DFT-PBEsol gives Au3RhHf2 [P4mm] (+1% uniaxial strain along [110]) a volume of 17.5 Å³/atom.
DFT-r2SCAN predicts that Ir3NiSr2Si4 [P-4m2] has a volume of 17.4 Å³/atom.
WC predicts that CaLiPb [I4/mmm] has a volume of 26.8 Å³/atom. When CaLiPb (P-6m2) is measured, the volume is 25.73 Å³/atom (293 K, diffraction).
SG4 gives TlLa5Se4 [I4/m] a volume of 28.4 Å³/atom.
DFT-r2SCAN gives In2Ga3P3Bi2 [R3m] a volume of 26.9 Å³/atom.
DFT-r2SCAN predicts that CuPdTaTi [P4mm] has a volume of 15.2 Å³/atom.
DFT-r2SCAN predicts that CaTaWC [Cmcm] has a volume of 19.5 Å³/atom.
DFT-PBEsol predicts that WV2 [Fmmm] has a volume of 13.8 Å³/atom.